DFT (PBEsol) run on rock-salt HfC, +4.5% shear deformation between [001] and [110] finished: DOS within ~0.2 eV of E_F = 0.146 states/eV per atom, ħω_p (directional average) = 3.613 eV, ρ_0λ averaged over transport directions = 26.47 10⁻¹⁶ Ω m², strain energy per atom = 13.41 meV/atom, shear stress = 7.808 GPa
r²SCAN+D4 run on BiCuSeCl2 (space group Cmcm, #63) finished: calculated density = 6.14 g/cc, formation energy with respect to competing phases = 40 meV/atom
DFT (r2SCAN) run on YBeC (space group P63/mmc) finished: computed bandgap energy = 0.0 eV
r²SCAN+U run on tetragonal perovskite KMnF3 (space group I4/mcm, #140) finished: average volume per atom = 15 Å³/atom [observed: KMnF3 (Pm-3m): volume 14.65 Å³/atom (293 K, diffraction)]